In the gas phase, cesium has a first ionization energy of 3.89 eV as a free atom. The measured first ionization energy of barium is 5.21 eV.